DFT results

Zn0.3125Mg0.6875S/AlAs on GaAs(110) was studied in HSE06+SOC, where its hole barrier from the first layer into the second equals -1.854 eV, its calculated first layer's gap equals 3.848 eV and its calculated second layer's gap equals 1.969 eV.
BaAc2Mn2O7 (I4/mmm) was studied in r²SCAN+U, where its electrons per atom (filled shells, Ac 5f) equals 0.4, its band centre from the Fermi level (filled shells, Ac 5f) equals -3.63 eV, its electrons per atom (filled shells, O 2p) equals 4.9 and its band centre from the Fermi level (filled shells, O 2p) equals -3.66 eV.
Cd4SbAsI2 (I-4) was studied in r²SCAN+SOC (remark: doubtful: it includes the strain energy of another functional's geometry), where its formation energy equals -0.41 eV/atom.
Within r²SCAN+rVV10, quasi-harmonic to first order, Al2GeTe (I-42d) is found to have a mean linear thermal expansion at 300 K by r2SCAN of 5.9 10⁻⁶/K, a mean linear thermal expansion from 300 to 1000 K by r2SCAN of 6.6 10⁻⁶/K, a mean Grüneisen parameter at 300 K by r2SCAN of 0.71 and a thermal pressure coefficient at 300 K by r2SCAN of 1.00 MPa/K.
Within r²SCAN+rVV10 with HSE06 band edges, 1L-TeO2/1L-phosphorene is found to have an electron barrier from the lower sheet into the upper of 0.873 eV.
C12H12CoN10O10S2 (P-1) was studied in r²SCAN+rVV10, where its magnetic moment equals 0.06 μB/atom.
La on Sr's site in SrCa2BiN (P4/mmm) (in the growth that favours it most) was studied in r²SCAN+rVV10 with HSE06 band edges, where its formation energy with Fermi level at valence band top (charge +1) equals -0.79 eV and its formation energy with Fermi level at valence band top (charge 0) equals 0.04 eV.
C9H21Cl2N3OPt (P-1) was studied in r²SCAN+rVV10, where its mean Bader basin volume (N) equals 10.9 Å³, its mean Bader basin volume (H) equals 5.9 Å³, its mean Bader basin volume (Pt) equals 20.2 Å³, its mean Bader basin volume (C) equals 7.9 Å³, its mean Bader basin volume (O) equals 18.1 Å³ and its mean Bader basin volume (Cl) equals 31.1 Å³.
Sr3Al2Si2 (Immm) was studied in DFT (r2SCAN), where its resistivity at 300 K (a) equals 32 μΩ cm, its resistivity at 300 K (b) equals 49 μΩ cm and its resistivity at 300 K (c) equals 540 μΩ cm.
The (100) surface plane of double perovskite Ba2MgTeO6 (O termination above 2 Ba, from the bulk band edges) was studied in hybrid DFT (HSE06), where its surface ionization energy equals 4.89 eV.
Within r²SCAN+rVV10, ordered Ba0.2Sr0.8S (Immm) is found to have an isochoric specific heat at 298 K of 0.365 J/(g K).
Within r²SCAN+rVV10, C10H6Se2 (P-1) is found to have a hole mass (harmonic mean over directions) of 2.030 m_e.
Within hybrid DFT (HSE06), YCr2SiP (I4mm) (remark: not the ground state; doubtful; without LO-TO splitting) is found to have a highest zone-center phonon of 390 cm-1.
Within r²SCAN+U and HSE06, Ca2CrSbO6 (P21/c) is found to have a static dielectric constant of 14.1.
The (010) surface plane of CdZn3S3Te (Cm) (t_film = 5.9 Å) was studied in DFT (PBEsol), where its surface ionization energy equals 5.73 eV.
Within r²SCAN+rVV10, NaTlMgBr6 (P-31c) is found to have a calculated least direct gap with spin-orbit coupling of 1.90 eV.
BaCo4B4 (P42/n) was studied in DFT (r2SCAN), where its states at the Fermi level equals 0.35 per eV per atom.
Sn3SiGe4 (Amm2) was studied in MACE-MPA-0 (machine-learned potential) (remark: without LO-TO splitting), where its highest zone-center phonon equals 299 cm-1.
Within DFT (r2SCAN), CuSc2B4O10 (P21/c) is found to have an elastic constant (C11) of 354 GPa, an elastic constant (C12) of 107 GPa, an elastic constant (C13) of 97.2 GPa, an elastic constant (C22) of 353 GPa, an elastic constant (C23) of 129 GPa and an elastic constant (C33) of 465 GPa.
Ti2Ta3Si4 (P21/c) was studied in GAM, where its density of states within about 0.4 eV of the Fermi level equals 0.431 states/eV per atom.
Ca2Ir3O8 (C2/m) was studied in hybrid DFT (HSE06), where its calculated least direct gap equals 1.50 eV.
Within MACE-MPA-0 (machine-learned potential), ordered Mg0.25Hg0.75O (P-43m) is found to have a lowest optical phonon at the zone centre (negative if imaginary) of 39.58 cm⁻¹.
Within r²SCAN+rVV10, BaSrPdZn (R3m) is found to have a nearest neighbours (Pd–Zn) of 2.58 Å, a nearest neighbours (Sr–Zn) of 3.24 Å and a nearest neighbours (Ba–Pd) of 3.36 Å.
H at an interstitial site (H_i) in TiSn3O8 (Immm) was studied in r²SCAN with HSE06 band edges (remark: further charges may be stable), where its emission width at 300 K (hole capture at charge 0) equals 0.61 eV.
AgGaP2S6 (C2) was studied in r²SCAN and r²SCAN+rVV10, where its highest polar longitudinal frequency equals 582 cm-1.
N-type carriers in ordered Sr0.5Ca0.5As (P-62m) was studied in r²SCAN+SOC (remark: The undoped crystal's own electrons and holes change the coefficient by 10 μV/K or more up to 10¹⁸ per cm³ at 300 K, up to 10¹⁹ at 600 K and up to 10²⁰ at 900 K, and the second set's often at heavier doping and lower temperature too. Those values hang on the gap, and on giving electrons and holes the same relaxation time. r2SCAN usually makes a gap too narrow. HSE06 gives these bands a gap of 0.57 eV), where its Seebeck coefficient at 900 K (doping 1e+18 per cm³) equals -187 μV/K, its Seebeck coefficient at 900 K (doping 1e+19 per cm³) equals -220 μV/K, its Seebeck coefficient at 900 K (doping 1e+20 per cm³) equals -263 μV/K and its Seebeck coefficient at 900 K (doping 1e+21 per cm³) equals -91 μV/K.
In3P2N (Imm2) was studied in DFT (PBEsol), where its volume equals 21.6 Å³/atom.
Hf3Sn (P63/mmc) was studied in DFT (r2SCAN), where its states at the Fermi level equals 0.68 per eV per atom.
Within DFT (r2SCAN), fluorite-type cobalt disilicide is found to have a nearest neighbours (Co–Si) of 2.30 Å.
Within r²SCAN+rVV10, InSeI (indium selenoiodide) (P3m1) is found to have a calculated least direct gap with spin-orbit coupling of 1.80 eV.
Within DFT (r2SCAN), Ti4WIr5 (P4/mmm) is found to have a volume of 14.9 Å³/atom.
P (phosphorus) (C2/m) was studied in GW (G₀W₀@r²SCAN), where its calculated band gap equals 4.18 eV. In the lab, P (orthorhombic black phosphorus (A17), Cmce) shows a band gap of 0.35 eV.